{"compound": "HgIn2S2", "space_group": "P-3m1", "method": "an independent-particle absorption spectrum (r2SCAN+rVV10, shifted to HSE06's gap)", "birefringence at 589 nm": 0.133, "refractive index at 589 nm": 3.28, "calculated height of the onset of absorption above the band gap [eV]": 0.37}
{"compound": "NaUOsO6", "space_group": "Pc", "method": "r2SCAN+U", "largest atomic moment [μB]": 1.17, "magnetisation [T]": 0.00, "lead of parallel spins over the best other order [meV per magnetic atom]": -100}
{"compound": "Cs2SrMgBi2", "space_group": "Pccm", "method": "r2SCAN+rVV10", "density [g/cm³]": 5.09, "energy above competing phases [meV/atom]": 20, "cohesive energy [eV/atom]": 2.49}
{"compound": "CaLu2Se4", "space_group": "P2/m", "method": "r2SCAN with spin-orbit coupling", "split-off energy of the valence edge in r2SCAN [eV]": 0.428, "spin splitting at the valence edge in r2SCAN [meV]": 0.000, "Rashba coefficient of the valence edge in r2SCAN [eV Å]": 0.00, "spin splitting at the conduction edge in r2SCAN [meV]": 0.000, "Rashba coefficient of the conduction edge in r2SCAN [eV Å]": 0.00}
{"compound": "TaBe2B6", "space_group": "P6_3/mmc", "method": "r2SCAN", "volume [Å³ per atom]": 8}
{"compound": "HfPtSi", "space_group": "F-43m", "system": "ε_biax = +2.4% in the (001) plane, all other strains zero", "method": "HSE06@PBE", "calculated smallest direct gap [eV]": 2.577}
{"compound": "cubic perovskite caesium cadmium chloride", "system": "under 0.5 GPa", "method": "r2SCAN", "calculated smallest direct gap [eV]": 3.024, "expt.": "CsCdCl3 (P63/mmc) at ambient pressure: optical gap = 4.75 eV (optical absorption)"}
{"compound": "PdV2S6", "space_group": "C2/m", "method": "r2SCAN+rVV10", "magnetic moment [μB per atom]": 0.0}
{"compound": "Y2MgGe2", "space_group": "P4/mbm", "method": "r2SCAN", "volume [Å³ per atom]": 22}
{"compound": "InAl2PAs2", "space_group": "I-4m2", "system": "ε_biax = +0.75% in the (001) plane", "method": "B3LYP", "calculated band gap [eV]": 2.5}
{"compound": "KTlO", "space_group": "P21/m", "method": "r2SCAN+rVV10", "volume [Å³ per atom]": 24, "expt.": "KTlO (C2/m): volume = 23.41 Å³/atom (diffraction)"}
{"compound": "La2SnS4", "space_group": "Cc", "method": "r2SCAN+rVV10", "formation energy [eV per atom]": -1.9}